{"compound": "BV", "space_group": "Pnma, no. 62", "method": "GGA-PBEsol", "volume [Å³/atom]": 8.9, "observed": "BV (Cmcm): volume = 9.16 Å³/atom (295 K, diffraction)"}
{"compound": "Sr2Mg5In3", "space_group": "P-4m2", "system": "neutral In-on-Mg antisite (site 4 of 4), 30-atom cell, from the pure elements", "method": "SG4", "remark": "doubtful: it includes the strain energy of another functional's geometry", "formation energy [eV]": -0.68}
{"compound": "AlMnNi₆", "space_group": "P4/mmm, no. 123", "system": "fixed MnNi₆In cell", "method": "r²SCAN", "magnetic moment [μB/atom]": 0.83, "observed": "unstrained Mn0.5Al0.5Ni3 (alloy, Pm-3m): saturation moment per atom = 0.465 μB (Spontaneous magnetisation extrapolated to 0 K)"}
{"compound": "BaMgSb₂", "space_group": "P4/nmm, no. 129", "method": "r2SCAN+rVV10", "unscreened plasma energy of free electrons [eV]": 4.14, "least unscreened plasma energy over polarisations [eV]": 0.12, "lowest plasmon [eV]": 1.72, "interband onset [eV]": 0.39, "width of clear window above plasmon [eV]": 0.00, "sunlight absorbed by an opaque piece [%]": 56}
{"compound": "Au₂CaGa₂Zn", "space_group": "P3̄m1, no. 164", "method": "r²SCAN", "plasma frequency [eV]": 6.31, "rms Fermi velocity [×10⁵ m/s]": 9.70, "resistivity times mean free path [×10⁻¹⁶ Ω m²]": 12.8, "lowest plasma frequency [eV]": 3.38, "highest plasma frequency [eV]": 7.35, "resistivity times mean free path along best axis [×10⁻¹⁶ Ω m²]": 9.80}
{"compound": "MgRh₃Ti₂", "space_group": "P4/mmm, no. 123", "method": "r²SCAN", "shear modulus [GPa]": 65.5, "Young's modulus [GPa]": 173, "Poisson ratio": 0.32, "density [g/cm³]": 8.01, "hydrostatic bulk modulus [GPa]": 160, "universal anisotropy index": 0.27}
{"compound": "CuIn₃Sb₂Te₂", "space_group": "P4̄m2, no. 115", "method": "r2SCAN+SOC", "remark": "The undoped crystal's own electrons and holes change the coefficient by 10 μV/K or more up to 10¹⁹ per cm³ at 300 K, up to 10¹⁹ at 600 K and up to 10²⁰ at 900 K, and the second set's often at heavier doping and lower temperature too. Those values, of which some even have their sign reversed, hang on the gap, and on giving electrons and holes the same relaxation time. r2SCAN usually makes a gap too narrow", "undoped carriers of each sign (300 K) [per cm³]": 4.1e+17, "undoped carriers of each sign (600 K) [per cm³]": 2.3e+18, "undoped carriers of each sign (900 K) [per cm³]": 8e+18}
{"compound": "alunite (Al₃H₆KO₁₄S₂)", "method": "r²SCAN", "energy above hull [meV/atom]": 0.0, "cohesive energy [eV/atom]": 4.74, "density [g/cm³]": 2.83, "observed": "density = 2.822 g/cm³ (alunite, 298 K, X-ray)"}
{"compound": "Ag₂BaSn₃", "space_group": "P6/mmm, no. 191", "method": "r²SCAN", "lowest optical phonon at the zone centre (negative if imaginary) [cm⁻¹]": 29.92}
{"compound": "B₃₆CCa₃Si₉", "space_group": "R3m, no. 160", "system": "electrons in the conduction band", "method": "r2SCAN+SOC", "Seebeck coefficient at 600 K (doping 1e+18 per cm³) [μV/K]": -562, "Seebeck coefficient at 600 K (doping 1e+19 per cm³) [μV/K]": -365, "Seebeck coefficient at 600 K (doping 1e+20 per cm³) [μV/K]": -175, "Seebeck coefficient at 600 K (doping 1e+21 per cm³) [μV/K]": -57}
{"compound": "FeMnO₃", "space_group": "Ibca, no. 73", "method": "r2SCAN+U shifted to the HSE06 gap", "refractive index at 589 nm (along a)": 2.44, "refractive index at 589 nm (along b)": 2.45, "refractive index at 589 nm (along c)": 2.41}
{"compound": "AgLa₃Se₇Sn", "space_group": "P6₃, no. 173", "method": "r2SCAN+rVV10 and r2SCAN", "electron Frohlich coupling": 1.43, "electron polaron binding [meV]": 33, "electron polaron mass [m_e]": 1.1, "hole Frohlich coupling": 1.31, "hole polaron binding [meV]": 30, "hole polaron mass [m_e]": 0.80}
{"compound": "ScNbO4", "space_group": "C2/c", "method": "r²SCAN", "electron density of states mass [m_e]": 3.6, "effective density of conduction states at 300 K [per cm³]": 1.7e+20, "distance to the next conduction band [eV]": 0.00, "hole mass [m_e]": 3.0, "hole density of states mass [m_e]": 6.6, "effective density of valence states at 300 K [per cm³]": 4.3e+20}
{"compound": "Ag3NbS4", "space_group": "P-43m", "system": "W on Nb's site", "method": "DD-RSH-CAM", "transition level above valence band (+1/0) [eV]": 1.47, "transition level below conduction band (+1/0) [eV]": 1.92, "transition level above valence band (0/-1) [eV]": 2.81, "transition level below conduction band (0/-1) [eV]": 0.58}
{"compound": "HfSiS(001)/ScAlN₂(010) [wurtzite (10-10)] stack", "method": "r2SCAN+rVV10", "shortest distance across [Å]": 2.78, "interface dipole [eV]": 1.06}
{"compound": "Hf₂InTa", "space_group": "P4/mmm, no. 123", "method": "r²SCAN", "resistivity times mean free path along worst axis [×10⁻¹⁶ Ω m²]": 21.7}
{"compound": "Ba4InSn3", "space_group": "Pmm2", "method": "r²SCAN", "states at Fermi level with spin-orbit coupling [per eV per atom]": 0.40}
{"compound": "C₂CuN₃", "space_group": "Cmcm, no. 63", "system": "-1% (001) biaxial strain", "method": "vdW-DF3-opt1", "remark": "doubtful: it relaxed to a cell whose proportions differ from the given one's by over 8%", "calculated smallest direct gap [eV]": 2.089}
{"compound": "LaSmNBr3", "space_group": "C2/m", "method": "r2SCAN+rVV10", "formation energy [eV/atom]": -2.16}
{"compound": "IrPt₃S₈", "space_group": "P2/m, no. 10", "system": "temperature: 300", "method": "Boltzmann equation in r2SCAN", "mean lattice thermal conductivity at 300 K by the Boltzmann equation in r2SCAN [W/(m K)]": 32.96, "lattice thermal conductivity in r2SCAN at 300 K in the worst direction [W/(m K)]": 4.19, "ratio of the lattice thermal conductivity in r2SCAN at 300 K in the best direction to that in the worst": 16.3, "mean width of the phonons, as a share of their frequency, in r2SCAN at 300 K [%]": 0.3, "share of the lattice thermal conductivity that is tunnelling between modes at 300 K by the Boltzmann equation in r2SCAN [%]": 0.45}
{"compound": "AlBr₂CuI₂", "space_group": "C2, no. 5", "method": "r2SCAN+rVV10 shifted to the HSE06 gap", "refractive index at 589 nm (at 11° from a)": 2.00, "refractive index at 589 nm (along b)": 2.02, "refractive index at 589 nm (at 33° from c)": 2.03}
{"compound": "CeLiPb₂S₄", "space_group": "P2/m, no. 10", "method": "r²SCAN", "electron mass (along b) [m_e]": 2.2, "electron mass (at 18° from the normal to the bc plane) [m_e]": 5.2, "electron mass (at 18° from c) [m_e]": 12}
{"compound": "HLa₃O₄Se", "space_group": "R3̄m, no. 166", "method": "G0W0 from r2SCAN", "calculated band gap by G0W0 [eV]": 4.31}
{"compound": "Ni5P2", "space_group": "Ibam", "method": "r²SCAN", "interband ε2 (3 eV)": 9.1, "interband ε2 (5 eV)": 7.2}
{"compound": "As₄Ga₄HgS", "space_group": "I4̄, no. 82", "method": "r²SCAN", "magnetic moment [μB/atom]": 0.00}
{"compound": "Ga₃InN₄", "space_group": "P6₃mc, no. 186", "system": "(303̄1) facet", "method": "r²SCAN", "remark": "may be polar", "surface energy [J/m2]": 2.12}
{"compound": "As₄Ca₂PdRh₃", "space_group": "P4̄m2, no. 115", "method": "r²SCAN", "volume [Å³/atom]": 18.3}
{"compound": "C₁₀H₁₂Cl₂CuN₄O₂", "space_group": "P1̄, no. 2", "method": "HSE06+D3(BJ)", "largest spin moment on one atom [μB]": 0.679}
{"compound": "Ga3AsSe3", "space_group": "Cm", "method": "G0W0 with spin-orbit coupling", "calculated band gap [eV]": 1.62, "observed": "Ga2.25As0.75Se2.25 (alloy, sphalerite, F-43m): band gap = 1.7 eV (conductivity and Hall vs temperature)"}
{"compound": "InO₆ScW", "space_group": "P3̄1c, no. 163", "method": "vdW-DF3-opt1", "remark": "doubtful", "hole mass (harmonic mean over directions) [m_e]": 1.455}
{"compound": "CuHgNaS₄Sn", "space_group": "I4̄, no. 82", "method": "HSE", "formation energy [eV/atom]": -0.57}
{"compound": "Ir₃Si₄(100)/Ir(100) stack", "method": "r2SCAN+rVV10", "work of separation [J/m²]": 4.90, "shortest distance across [Å]": 2.24, "contact potential [eV]": -1.17}